First-principles data

simple cubic Sn by r2SCAN (remark: metallic, and in good metals electrons carry most of the heat) -> bulk-to-shear modulus ratio 3.30, compressional wave velocity 3.29 km/s, vt 1.53 km/s, average speed of sound 1.72 km/s, characteristic Debye temperature Θ 168 K, lower limit of lattice thermal conductivity 0.38 W/(m·K); vs observed: Sn (I41/amd): longitudinal speed of sound 3.32 km/s (298 K), transverse speed of sound 1.67 km/s (polycrystal, 295 K); Sn (tetragonal, I41/amd): Debye temperature 195 K (approximate)
SrPdAs in I41md by r2SCAN (remark: metallic, and in good metals electrons carry most of the heat) -> bulk-to-shear modulus ratio 2.27, compressional wave velocity 4.30 km/s, vt 2.27 km/s, average speed of sound 2.53 km/s, characteristic Debye temperature Θ 264 K, lower limit of lattice thermal conductivity 0.60 W/(m·K)
trigonal BCoH₂O₆P in P3₁21, trigonal by r²SCAN+U -> bulk-to-shear modulus ratio 2.16, compressional wave velocity 7.14 km/s, vt 3.82 km/s, average speed of sound 4.27 km/s, characteristic Debye temperature Θ 604 K, lower limit of lattice thermal conductivity 1.9 W/(m·K)
monoclinic C₉H₁₀AgNO₂ in P2₁, monoclinic by r²SCAN+rVV10 -> bulk-to-shear modulus ratio 2.29, compressional wave velocity 3.73 km/s, vt 1.96 km/s, average speed of sound 2.19 km/s, characteristic Debye temperature Θ 311 K, lower limit of lattice thermal conductivity 0.97 W/(m·K)